First-principles data

When monoclinic IrO$_{6}$YZr (Pc) is calculated with r2SCAN, the net moment is 0.00 μB/atom.

When tetragonal Ag$_{2}$GeHgSe$_{4}$ (I$\bar{4}$) is calculated with r2SCAN (remark: doubtful: the gap is so narrow that the bands may be inverted), the hole mass (harmonic mean over directions) is 0.144 m_e.

We ran r2SCAN+rVV10 on triclinic CdCl$_{4}$Ga (P$\bar{1}$) and found that its energy above hull is 52 meV/atom, its cohesive energy is 2.89 eV/atom and its density is 3.35 g/cm³.

When a (0001)-oriented surface of trigonal In$_{2}$Mg$_{2}$N$_{3}$ (P$\bar{3}$m1) is calculated with r2SCAN, the surface ionization energy is 3.26 eV.

We ran r2SCAN+rVV10 on RbPbBi (Imm2) and found that its states at the Fermi level is 0.19 per eV per atom.

When hexagonal Ca$_{5}$Pd (P$\bar{6}$2m) is calculated with HSE06, the lowest optical phonon at the zone centre (negative if imaginary) is -47.12 cm⁻¹.

We ran HSE06+SOC on holes in the valence band of tetragonal AgGeInSe$_{4}$ (I$\bar{4}$) and found that its Seebeck coefficient at 900 K (doping 1e+18 per cm³) is 730 μV/K, its Seebeck coefficient at 900 K (doping 1e+19 per cm³) is 532 μV/K, its Seebeck coefficient at 900 K (doping 1e+20 per cm³) is 337 μV/K and its Seebeck coefficient at 900 K (doping 1e+21 per cm³) is 160 μV/K.

We ran PET-OMAD, Reuss's bound at 300 K, on a structure that the potential relaxed and DFT didn't on hexagonal BaO$_{9}$Si$_{3}$Ti (P$\bar{6}$c2) and found that its bulk modulus is 105 GPa. Experimentally, BaO9Si3Ti (P-6c2) has a bulk modulus of 117.9 GPa (benitoite, low-pressure hexagonal, single crystal, single-crystal X-ray diffraction compression).

When La2Rh2Sn (P4/mbm) is calculated with r2SCAN, the field gradient Vzz (La) is -7.61 ×10²¹ V/m², the field gradient's asymmetry (La) is 0.92, the quadrupole coupling size (La) is 37.9 MHz, the highest NQR line (La) is 7.39 MHz, the field gradient Vzz (Rh) is 11.7 ×10²¹ V/m² and the field gradient's asymmetry (Rh) is 0.54.

We ran r2SCAN+U on monoclinic Ag$_{2}$CaCuF$_{6}$ (P2$_{1}$/c) and found that its site moments (Cu) is 0.82 μB.

We ran r2SCAN on tetragonal Pt$_{2}$SrZr (P4/mmm) and found that its mean interband ε2 from 800 to 2500 nm is 29.

When rhombohedral InMg$_{3}$Y$_{4}$ (R$\bar{3}$m) is calculated with r2SCAN, the plasma energy is 2.8 eV, the root mean square Fermi speed is 0.30 ×10⁶ m/s, the coupling weighted logarithmic mean phonon energy is 13 meV, the coupling weighted root mean square phonon energy is 17 meV, the lambda times mean square phonon energy is 86 meV² and the phonon energy below which half of lambda lies is 13 meV.

When orthorhombic Ba$_{2}$Fe$_{4}$Nd$_{2}$O$_{11}$ (Cmmm) is calculated with r2SCAN+U, the bulk modulus is 159 GPa.

We ran r2SCAN+rVV10 on cubic Mo$_{3}$Ga(100) on triclinic Ca$_{2}$V$_{2}$O$_{7}$(100) (remark: this method failed a lab check: work of separation) and found that its work of separation is 1.70 J/m².

We ran r2SCAN on Sc2FeCo5B2 (P4/mbm) and found that its electrons per atom (filled shells, Sc 3d) is 2.0, its band centre from the Fermi level (filled shells, Sc 3d) is -2.50 eV, its electrons per atom (filled shells, Fe 3d) is 6.5, its band centre from the Fermi level (filled shells, Fe 3d) is -3.31 eV, its electrons per atom (filled shells, Co 3d) is 7.9 and its band centre from the Fermi level (filled shells, Co 3d) is -2.13 eV.

We ran HSE06 on rhombohedral Ga$_{3}$IrTi$_{2}$ (R$\bar{3}$m) and found that its calculated band gap is 0.00 eV.

When monoclinic La$_{2}$SiSn (P2$_{1}$/m) is calculated with r2SCAN, the mean Bader charge (La) is 1.27 e, the mean Bader charge (Sn) is -1.14 e and the mean Bader charge (Si) is -1.40 e.

We ran r2SCAN on the Pt$_{3}$Pb/3C-SiC(100) contact and found that its interface energy is -0.39 J/m².

We ran r2SCAN+rVV10 on tetragonal AsBiOSr$_{4}$ (I4mm) (at T = 300 K) and found that its frequency below which heat is carried (50%) is 39 cm-1 and its frequency below which heat is carried (90%) is 203 cm-1.

When In4AlAs4Sb (R3m) is calculated with GW (G₀W₀@r2SCAN) (remark: doubtful: the result may have an error that comes from the set-up or the analysis), the calculated band gap is 0.52 eV.

When amorphous Fe$_{87}$P$_{13}$ is calculated with r2SCAN (remark: a learned potential made the glass), the harmonic heat capacity (500 K) is 0.459 J/(g K) and the harmonic heat capacity (600 K) is 0.464 J/(g K).

When orthorhombic Ag$_{2}$Ga$_{2}$Y$_{5}$ (Cmce) is calculated with r2SCAN, the states at the Fermi level is 0.74 per eV per atom.

We ran r2SCAN+rVV10 on orthorhombic Ti$_{3}$B$_{4}$(001) on cubic Na$_{2}$S(110) and found that its shortest distance across is 2.52 Å and its interface dipole is 1.48 eV.

We ran r2SCAN on monoclinic As$_{4}$Hf$_{2}$Ni$_{4}$Zr (Pm) (at T = 300 K) and found that its cubic forces at classical thermal displacements percent of harmonic is 17, its four phonon percent of heat carrying phonons scattering is 4 and its tunnelling percent of conductivity is 3.